Computed values

Crystal	Space group	Case	Functional	Remark	Result	measured
Sr2SnO4	Cmce	-	DFT-r2SCAN	-	minimum tin–oxygen bond distance d_min 2.05 Å; minimum strontium–oxygen bond distance d_min 2.41 Å	-
monoclinic CuMgO12P4	No. 15	-	DFT-r2SCAN	-	phonon free energy at 50 K 98 meV atom⁻¹; phonon free energy at 100 K 97 meV atom⁻¹; phonon free energy at 200 K 90 meV atom⁻¹; phonon free energy at 298 K 77 meV atom⁻¹; phonon free energy at 600 K 8 meV atom⁻¹; phonon free energy at 1000 K -135 meV atom⁻¹	-
triclinic Ni7PdSi8	No. 2	600 K	DFT-r2SCAN	metallic, and in good metals electrons carry most of the heat; the lattice part leaves out scattering by electrons, so may be too high	κ_L ∥ a (within one 100 nm grain) 2.7 W m⁻¹ K⁻¹; lattice thermal conductivity κ_L of an individual 100 nm crystallite along the b axis 2.7 W m⁻¹ K⁻¹; intragrain lattice thermal conductivity along c for a grain size of 100 nm 2.5 W m⁻¹ K⁻¹	-
orthorhombic CuRbS2Zn	No. 67	-	PET-MAD-S 1.6 (machine-learned potential)	-	bulk modulus 26 GPa	-
TmPO4	I41/amd	-	DFT-r2SCAN	-	mean force-constant self-term for Tm 267 N/m; mean force-constant self-term for P 1021 N/m; mean force-constant self-term for O 351 N/m	-
zircon-type scandium vanadate	No. 141	-	DFT-r2SCAN	-	ω_max 986 cm⁻¹; highest longitudinal-optic mode frequency at the Brillouin zone centre 975 cm⁻¹; DOS-weighted average phonon frequency ω_av 400 cm⁻¹; Debye temp. (from avg. phonon frequency) 768 K; largest frequency gap in the phonon band structure 264 cm⁻¹; E_ZPE 74.4 meV atom⁻¹	-
SrCu2GeSe4	Ama2	F on Se's site, site 4b at 0.25 0.05 0.25, in the growth that favours it most	r²SCAN with HSE06 band edges	-	formation energy at the VBM for charge state +1 1.32 eV; formation energy at the VBM for charge state 0 2.49 eV; formation energy at the VBM for charge state -1 3.16 eV	-
monoclinic Ag2O7V2	No. 15	-	DFT-r2SCAN	-	spacing between the uppermost valence band and the next one of like spin 0.03 eV	-
K2UO4	I4/mmm	-	r²SCAN+D3(BJ)	without LO-TO splitting	top zone-centre optical mode 694 cm⁻¹	-
tetragonal Co3FeGaGeTi2	No. 129	-	DFT-r2SCAN	-	bulk modulus 178 GPa	-
ceria (CeO2)	-	applied [001]–[110] shear of +1.5%	r²SCAN+D3(BJ)	without LO-TO splitting	top zone-centre optical mode 441 cm⁻¹	unstrained CeO2 (cubic fluorite, Fm-3m): highest zone-centre phonon 464 cm⁻¹ (ceramic, 300 K, Raman scattering)
monoclinic CoSi2Th2	No. 12	-	DFT-r2SCAN	-	Co-projected spin moment magnitude from a calculation with spin-orbit coupling 0.74 μ_B	-
monoclinic C12H2F8N2S4	No. 14	-	r²SCAN+rVV10	-	minimum hydrogen–nitrogen bond distance d_min 1.02 Å; minimum carbon–fluorine bond distance d_min 1.32 Å; NN C–C separation 1.38 Å; minimum nitrogen–sulfur bond distance d_min 1.68 Å; minimum carbon–sulfur bond distance d_min 1.76 Å	-
orthorhombic CoLaSi3	No. 65	-	DFT-r2SCAN	-	La-5d N(E_F) per eV per La atom 0.47; La-4f N(E_F) per eV per La atom 0.053; Co-3d N(E_F) per eV per Co atom 0.90; Si-3p N(E_F) per eV per Si atom 0.20	-
orthorhombic La2Ni2Rh	No. 71	-	DFT-r2SCAN	-	ΔH_f -0.44 eV per atom	-
rhombohedral GeI6K2O18	No. 148	Pm replacing K (Pm(K))	r²SCAN with HSE06 band edges	further charges may be stable	E_ZPL (hole capture, initial charge 0) 2.62 eV; structural relaxation energy after a defect of charge 0 captures a hole 1.29 eV; average phonon energy ⟨ħω⟩ for hole trapping at a defect of charge 0 41 meV; lower limit on the Huang–Rhys factor for hole capture by a center of charge 0 31.9; classical activation barrier to radiationless hole capture at a centre of charge 0 0.34 eV; luminescence peak if a centre of charge 0 captures a hole radiatively 1.33 eV	-
triclinic C4H4N2O3	No. 2	under 6 GPa pressure	r²SCAN+D3(BJ)	-	computed energy band gap 2.48 eV	-
monoclinic Cd2K3O6Sb	No. 12	-	DFT-r2SCAN	-	K 3p orbital occupancy per atom 5.9; DOS-weighted average of E − E_VBM over occupied K 3p states -12.53 eV; Cd 4d orbital occupancy per atom 10; DOS-weighted average of E − E_VBM over occupied Cd 4d states -6.39 eV; Sb 5s orbital occupancy per atom 0.7; DOS-weighted average of E − E_VBM over occupied Sb 5s states -7.31 eV	-
orthorhombic BiInSn2Te5	No. 36	-	r²SCAN+rVV10	-	minimum indium–tellurium bond distance d_min 2.75 Å; minimum tin–tellurium bond distance d_min 3.01 Å; minimum bismuth–tellurium bond distance d_min 3.05 Å	-
monoclinic C2N4NbTa4Zr	No. 8	-	HISS	-	mean density of states in a window of roughly ±0.4 eV centred on E_F 0.228 states/eV per atom; mixing enthalpy with respect to Pm Ta2NbCN2 and Pm Ta2ZrCN2 5.164 meV atom⁻¹	-
cubic Mg6O8Pd	No. 225	holes	r²SCAN+SOC	The holes are so heavy that they may hop rather than move in bands, which the calculation assumes	Seebeck coefficient (1e+18 cm⁻³ doping, 600 K) 866 μV K⁻¹; Seebeck coefficient (1e+19 cm⁻³ doping, 600 K) 668 μV K⁻¹; Seebeck coefficient (1e+20 cm⁻³ doping, 600 K) 470 μV K⁻¹; Seebeck coefficient (1e+21 cm⁻³ doping, 600 K) 275 μV K⁻¹	-
orthorhombic silicon disulfide	No. 72	-	DFT (LDA)	doubtful: it relaxed to a cell whose proportions differ from the given one's by over 8%	computed minimum direct energy gap 2.600 eV	-
orthorhombic strontium titanate	No. 74	O self-interstitial (O(i)), under the most favorable growth conditions for the defect	r²SCAN with HSE06 band edges	further charges may be stable; By its imaginary polar vibration the perfect crystal would distort at 0 K, and these numbers are for the undistorted form	formation energy at the VBM for charge state 0 2.83 eV; formation energy at the VBM for charge state -1 5.27 eV; formation energy at the VBM for charge state -2 7.07 eV	-
Ga2Si	C2/m	on the lattice of Ga2Al	DFT-PBEsol	doubtful	mean nearest-neighbour distance 2.706 Å	-